Within DFT-r2SCAN, 6H-BaRuO3 is found to have a largest atomic moment of 1.15 μB, a magnetisation of 0.35 T, a size of the spin polarisation at Fermi level of 100 % and a lead of parallel spins over the best other order of 15 meV per magnetic atom. When BaRuO3 (3C cubic perovskite, Pm-3m) is measured, the saturation moment per atom is 0.16 μB.
Within DFT-r2SCAN, GdYV2O8 (gadolinium yttrium vanadium oxide) [I-4m2, #119] is found to have an electrons per atom (filled shells, V 3d) of 2.9, a band centre from the valence band top (filled shells, V 3d) of -2.99 eV, an electrons per atom (filled shells, O 2p) of 4.8 and a band centre from the valence band top (filled shells, O 2p) of -1.92 eV.
Pd(001) on TiO2-ended SrTiO3(001) (cubic perovskite structure) was studied in r2SCAN+rVV10 with HSE06 band edges, where its electron barrier equals 0.811 eV.
Within r2SCAN+SOC, Ti4Co3Cu [Pmmm] is found to have an orbital moments (spins along b, Cu) of 0.005 μB.